Computed values

benitoite-type TlGe3TaO9 / hybrid DFT (HSE06) / high-frequency dielectric constant 3.21 / refractive index n 1.79 / Δn 0.015 / R (below E_g) 0.080 / electronic polarizability volume 22.2 Å³ per formula unit
Sr3Fe2WO9 (C2/m) / hybrid DFT (HSE06) / high-frequency dielectric constant 4.83 / refractive index n 2.20 / Δn 0.020 / R (below E_g) 0.140 / electronic polarizability volume 24.7 Å³ per formula unit
orthorhombic digallium triselenide / r2SCAN and r2SCAN+rVV10 / high-frequency dielectric constant 6.97 / ionic contribution to the dielectric constant 3.32 / refractive index n 2.64 / Δn 0.035 / R (below E_g) 0.203 / electronic polarizability volume 19.6 Å³ per formula unit; vs measured: Ga2Se3 (F-43m): refractive index = 2.7 (Wemple-DiDomenico fit to the index from reflectance below the gap); Ga2Se3 (phase not stated): electronic permittivity = 8.9
LiTaF6 (R-3) / hybrid DFT (HSE06) / high-frequency dielectric constant 2.07 / refractive index n 1.44 / Δn 0.001 / R (below E_g) 0.032 / electronic polarizability volume 6.66 Å³ per formula unit
Ba2FeN2 (C2/m) / hybrid DFT (HSE06) / high-frequency dielectric constant 7.21 / refractive index n 2.69 / Δn 0.510 / R (below E_g) 0.209 / electronic polarizability volume 17.0 Å³ per formula unit
bismuth metaphosphate (C2221) / hybrid DFT (HSE06) / high-frequency dielectric constant 2.91 / refractive index n 1.71 / Δn 0.034 / R (below E_g) 0.068 / electronic polarizability volume 16.2 Å³ per formula unit
NH4BePO4 (Pna21) / DFT (r2SCAN) / high-frequency dielectric constant 2.47 / ionic contribution to the dielectric constant 4.15 / refractive index n 1.57 / Δn 0.021 / R (below E_g) 0.049 / electronic polarizability volume 7.25 Å³ per formula unit
beta-lithium orthotantalate / hybrid DFT (HSE06) / high-frequency dielectric constant 3.44 / refractive index n 1.85 / Δn 0.094 / R (below E_g) 0.090 / electronic polarizability volume 7.97 Å³ per formula unit